compound; space group; system; experimental value; theory; result
KFe2P2; I4/mmm; double counting: fixed, kelvin: 600; -; PBEsol+DMFT at 600 K with a fixed double counting, paramagnetic; "calculated paramagnetic-phase band gap from dynamical mean-field theory 0.0 eV; mass renormalisation factor within DMFT 1.9; γ_DMFT per f.u. 24.8 mJ/(mol K²); largest long-lived local moment along one axis in paramagnetic DMFT 0.8 Bohr magnetons; maximum DMFT instantaneous local moment √⟨m_z²⟩ 1.94 Bohr magnetons"
BaMnON; P4/nmm; double counting: following, kelvin: 600; -; PBEsol+DMFT at 600 K, paramagnetic; "calculated paramagnetic-phase band gap from dynamical mean-field theory 1.0 eV; largest long-lived local moment along one axis in paramagnetic DMFT 3.8 Bohr magnetons; maximum DMFT instantaneous local moment √⟨m_z²⟩ 3.95 Bohr magnetons"
beta-MnNi; -; double counting: fixed, kelvin: 1200; MnNi (L1_0, P4/mmm): band gap = 0 eV (a metal, no gap); PBEsol+DMFT at 1200 K with a fixed double counting, paramagnetic; "calculated paramagnetic-phase band gap from dynamical mean-field theory 0.0 eV; largest long-lived local moment along one axis in paramagnetic DMFT 3.6 Bohr magnetons; maximum DMFT instantaneous local moment √⟨m_z²⟩ 3.73 Bohr magnetons"
Mn7O8(AsO4); F-43m; double counting: following, kelvin: 600; -; PBEsol+DMFT at 600 K, paramagnetic; "calculated paramagnetic-phase band gap from dynamical mean-field theory 0.0 eV; largest long-lived local moment along one axis in paramagnetic DMFT 4.8 Bohr magnetons; maximum DMFT instantaneous local moment √⟨m_z²⟩ 4.86 Bohr magnetons"
FeAl; P4/mmm; double counting: fixed, kelvin: 600; FeAl (Pm-3m): band gap = 0 eV (metallic, no gap); PBEsol+DMFT at 600 K with a fixed double counting, paramagnetic; "calculated paramagnetic-phase band gap from dynamical mean-field theory 0.0 eV; mass renormalisation factor within DMFT 2.2; γ_DMFT per f.u. 15.8 mJ/(mol K²); largest long-lived local moment along one axis in paramagnetic DMFT 0.9 Bohr magnetons; maximum DMFT instantaneous local moment √⟨m_z²⟩ 1.88 Bohr magnetons"
MnNi2Zn2; P4/m; double counting: fixed, kelvin: 600; -; PBEsol+DMFT at 600 K with a fixed double counting, paramagnetic; "calculated paramagnetic-phase band gap from dynamical mean-field theory 0.0 eV; largest long-lived local moment along one axis in paramagnetic DMFT 3.5 Bohr magnetons; maximum DMFT instantaneous local moment √⟨m_z²⟩ 3.65 Bohr magnetons"
RbPdCrF6; F-43m; double counting: following, kelvin: 600; -; PBEsol+DMFT at 600 K, paramagnetic; "calculated paramagnetic-phase band gap from dynamical mean-field theory 4.4 eV; largest long-lived local moment along one axis in paramagnetic DMFT 2.9 Bohr magnetons; maximum DMFT instantaneous local moment √⟨m_z²⟩ 3.03 Bohr magnetons"
CoRh2Zn; Fm-3m; double counting: fixed, kelvin: 600; -; PBEsol+DMFT at 600 K with a fixed double counting, paramagnetic; "calculated paramagnetic-phase band gap from dynamical mean-field theory 0.0 eV; largest long-lived local moment along one axis in paramagnetic DMFT 1.9 Bohr magnetons; maximum DMFT instantaneous local moment √⟨m_z²⟩ 2.08 Bohr magnetons"
Co4H; P-3m1; double counting: fixed, kelvin: 600; -; PBEsol+DMFT at 600 K with a fixed double counting, paramagnetic; "calculated paramagnetic-phase band gap from dynamical mean-field theory 0.0 eV; mass renormalisation factor within DMFT 2.0; γ_DMFT per f.u. 63.2 mJ/(mol K²); largest long-lived local moment along one axis in paramagnetic DMFT 0.8 Bohr magnetons; maximum DMFT instantaneous local moment √⟨m_z²⟩ 1.62 Bohr magnetons"
CoAl2O4; Fd-3m; double counting: following, kelvin: 1200; CoAl2O4 (Fd-3m): band gap = 3.9 eV (powder, nanostructure, diffuse reflectance); PBEsol+DMFT at 1200 K, paramagnetic; "calculated paramagnetic-phase band gap from dynamical mean-field theory 5.8 eV; largest long-lived local moment along one axis in paramagnetic DMFT 2.9 Bohr magnetons; maximum DMFT instantaneous local moment √⟨m_z²⟩ 2.89 Bohr magnetons"
KNi2TeSe; P4/mmm; double counting: fixed, kelvin: 600; -; PBEsol+DMFT at 600 K with a fixed double counting, paramagnetic; "calculated paramagnetic-phase band gap from dynamical mean-field theory 0.0 eV; mass renormalisation factor within DMFT 1.9; γ_DMFT per f.u. 25.6 mJ/(mol K²); largest long-lived local moment along one axis in paramagnetic DMFT 0.3 Bohr magnetons; maximum DMFT instantaneous local moment √⟨m_z²⟩ 1.04 Bohr magnetons"
CoPO3F; P63mc; double counting: following, kelvin: 600; -; PBEsol+DMFT at 600 K, paramagnetic; "calculated paramagnetic-phase band gap from dynamical mean-field theory 5.7 eV; largest long-lived local moment along one axis in paramagnetic DMFT 2.9 Bohr magnetons; maximum DMFT instantaneous local moment √⟨m_z²⟩ 2.91 Bohr magnetons"
Fe4Co5Ge3; Imm2; double counting: fixed, kelvin: 600; -; PBEsol+DMFT at 600 K with a fixed double counting, paramagnetic; "calculated paramagnetic-phase band gap from dynamical mean-field theory 0.0 eV; largest long-lived local moment along one axis in paramagnetic DMFT 2.5 Bohr magnetons; maximum DMFT instantaneous local moment √⟨m_z²⟩ 2.75 Bohr magnetons"
LiMn2Ti3O8; R-3m; double counting: following, kelvin: 600; -; PBEsol+DMFT at 600 K, paramagnetic; "calculated paramagnetic-phase band gap from dynamical mean-field theory 0.0 eV; largest long-lived local moment along one axis in paramagnetic DMFT 4.8 Bohr magnetons; maximum DMFT instantaneous local moment √⟨m_z²⟩ 4.81 Bohr magnetons"
rutile NiF2; P42/mnm; double counting: following, kelvin: 600; NiF2 (P42/mnm): band gap = 9.0 eV; PBEsol+DMFT at 600 K, paramagnetic; "calculated paramagnetic-phase band gap from dynamical mean-field theory 7.3 eV; largest long-lived local moment along one axis in paramagnetic DMFT 1.9 Bohr magnetons; maximum DMFT instantaneous local moment √⟨m_z²⟩ 1.95 Bohr magnetons"
MnO; F-43m; double counting: following, kelvin: 600; MnO (Fm-3m): band gap = 3.6 eV (298 K); PBEsol+DMFT at 600 K, paramagnetic; "calculated paramagnetic-phase band gap from dynamical mean-field theory 2.1 eV; largest long-lived local moment along one axis in paramagnetic DMFT 4.8 Bohr magnetons; maximum DMFT instantaneous local moment √⟨m_z²⟩ 4.81 Bohr magnetons"